Computed values

Calculations on Mn<sub>2</sub>Ca<sub>2</sub>O<sub>7</sub> in P-1 with r2SCAN+U yield a maximum spin moment within an atomic sphere of 1.64 μB.
Calculations on CaTiMoP<sub>3</sub>O<sub>12</sub> in R3c with r2SCAN+U yield a maximum spin moment within an atomic sphere of 1.66 μB, an avg. spin splitting (VBM − 1 eV to VBM) of 0.001 eV, an average spin splitting within 1 eV above the conduction band minimum of 0.002 eV and a relative energy of the lowest-lying non-altermagnetic spin structure (lowest altermagnet taken as zero) of 1.2 meV per magnetic atom.
Calculations on GdMn2Ge2 in #139 with r2SCAN yield a maximum spin moment within an atomic sphere of 7.16 μB. Measurements on GdMn2Ge2 (I4/mmm) find an ordered moment of 7 μB (polycrystal, for Gd, 5 K, hot-neutron powder diffraction).
Calculations on CrV3S6 in P-1 with r2SCAN yield a maximum spin moment within an atomic sphere of 2.65 μB.
Calculations on Mn<sub>2</sub>MgNa<sub>3</sub>O<sub>6</sub> in P1 with r2SCAN+U yield a maximum spin moment within an atomic sphere of 3.37 μB.
Calculations on Al<sub>2</sub>Ni<sub>3</sub>Mn in P-3m1 with r2SCAN yield a maximum spin moment within an atomic sphere of 3.61 μB.
With r2SCAN+U, we obtain for SnCrLiCl<sub>6</sub> in P-31c a maximum spin moment within an atomic sphere of 2.76 μB.
With r2SCAN, we obtain for TiYSb in I4/mmm a maximum spin moment within an atomic sphere of 1.31 μB and a relative energy of the lowest-lying non-altermagnetic spin structure (lowest altermagnet taken as zero) of -135 meV per magnetic atom.
Calculations on InMnF<sub>5</sub> in Immm with r2SCAN+U yield a maximum spin moment within an atomic sphere of 4.10 μB.
Calculations on EuGa2Se2S2 in Cccm with r2SCAN+rVV10 yield a maximum spin moment within an atomic sphere of 6.89 μB.
Calculations on Ag<sub>3</sub>CoLa<sub>4</sub> in P4/mmm with r2SCAN yield a maximum spin moment within an atomic sphere of 1.62 μB.
With r2SCAN+U, we obtain for LiMo<sub>2</sub>P<sub>3</sub>O<sub>12</sub> in P-1 a maximum spin moment within an atomic sphere of 1.11 μB.
With r2SCAN+rVV10, we obtain for RuK<sub>2</sub>Br<sub>6</sub> in C2/m a maximum spin moment within an atomic sphere of 1.39 μB.
With r2SCAN, we obtain for AlMnCrB<sub>2</sub> in Amm2 a maximum spin moment within an atomic sphere of 1.96 μB.
With r2SCAN+U+rVV10, we obtain for MnCoBr<sub>4</sub> in C2/m a maximum spin moment within an atomic sphere of 4.55 μB.
Calculations on FeSnF4 in P-1 with r2SCAN+U yield a maximum spin moment within an atomic sphere of 3.45 μB.